CaFe₃Ti₄O₁₂ (calcium iron titanium oxide) in Im3̄, no. 204
functional: r2SCAN+U
calculated band gap: 1.55 eV

tetragonal BaTiO3 in P4mm, on the r2SCAN structure
functional: r2SCAN with its own U and V
calculated band gap: 3.65 eV
expt.: band gap = 3.3 eV (perovskite, approximate)

CsNa₂SbSe₄ in I4̄2m, no. 121
functional: mBEEF
calculated band gap: 2.27 eV

ZrSnCl6 in R-3
functional: HSE06
calculated band gap: 3.09 eV

fergusonite LuNbO₄, under biaxial strain of +1% in the (001) plane
functional: HSE06
calculated band gap: 5.37 eV

Ca₄Pu₃TiN₈ (calcium plutonium titanium nitride) in R3̄m, no. 166
functional: r²SCAN
calculated band gap: 0.00 eV

NaCaSb (sodium calcium antimonide) in F4̄3m, no. 216
functional: HSE06
calculated band gap: 2.19 eV

LaPt₂Ge (lanthanum platinum germanide) in Cmcm, no. 63
functional: r²SCAN
calculated band gap: 0.00 eV

Sc₂TlP (scandium thallium phosphide) in R3̄m, no. 166
functional: HSE06
calculated band gap: 0.00 eV

Ca₆Ge₂NF in Fm3̄m, no. 225
functional: HSE06
calculated band gap: 0.69 eV

PdTe₆O₁₃ in R3̄, no. 148
functional: HSE06+D3
calculated band gap: 3.35 eV

Zn₄CrSn₃P₁₆O₄₈ in P1, no. 1
functional: r²SCAN
calculated band gap: 1.85 eV

Ca₄Sb₃ (calcium antimonide) in I4̄3d, no. 220
functional: r2SCAN+rVV10
calculated band gap: 0.00 eV

low-temperature GeS₂ in Fdd2, no. 43
functional: HSE06
calculated band gap: 3.53 eV
expt.: GeS2 (phase not stated): band gap = 3.4 eV

Ca₂AuNi₂ intermetallic in Immm, no. 71
functional: PBEsol
calculated band gap: 0.00 eV

Cu2BeSnS4 in I-42m
functional: an optimally tuned hybrid with spin-orbit coupling
calculated band gap: 1.28 eV

Y₄GaPS₂ in P2/m, no. 10
functional: HISS+SOC
calculated band gap: 0.00 eV

CsGaPH in P3m1
functional: r2SCAN+D4
calculated band gap: 1.89 eV

LaIrAs₂ (lanthanum iridium arsenide) in Cmcm, no. 63
functional: HSE06
calculated band gap: 0.00 eV

TaPt₂ intermetallic in Cmcm, no. 63, under uniaxial strain of -0.75% in the [100] direction
functional: HSE06
calculated band gap: 0.00 eV

LiSrTa₂O₆(OH) in Ama2, no. 40
functional: HSE06
calculated band gap: 3.88 eV

CsSnTeS₂ in P1, no. 1
functional: HSE06
calculated band gap: 2.15 eV

Gd₀.₂₅Y₀.₇₅NbO₄ in C2/c, no. 15, random solid solution
functional: HSE06
calculated band gap: 5.23 eV

tetragonal SnTiO₃ in P4mm, no. 99
functional: PBE0
calculated band gap: 2.73 eV
expt.: SnTiO3 (R-3): band gap = 1.82 eV (powder, diffuse reflectance)

CH₂O₂F₂·HF in P1̄, no. 2
functional: HSE06
calculated band gap: 9.63 eV

MnFe₂Co₃ intermetallic in C2/m, no. 12
functional: HISS
calculated band gap: 0.00 eV

K₂PdSe₂ (potassium palladium selenide) in Immm, no. 71
functional: r2SCAN+rVV10
calculated band gap: 1.03 eV

GaSiTe in R3̄m, no. 166, start: r²SCAN
functional: GW (G0W0 from r2SCAN)
calculated band gap: 1.46 eV

CrF₃·3H₂O in R3m, no. 160
functional: HSE06
calculated band gap: 5.71 eV

Rb₂Pt intermetallic in Fm3̄m, no. 225, cell parameters taken from K₂Pt
functional: r²SCAN
calculated band gap: 1.93 eV

Ga₂Se₂S in Cm, no. 8, under biaxial strain of -1.5% in the (100) plane
functional: r2SCAN+D3(BJ)
calculated band gap: 1.48 eV

BaSrMo₂O₈ (barium strontium molybdenum oxide) in I4̄m2, no. 119
functional: HSE06
calculated band gap: 5.41 eV
expt.: BaSrMo2O8 (alloy, I41/a): band gap = 4.71 eV (nanostructure, UV-visible absorption)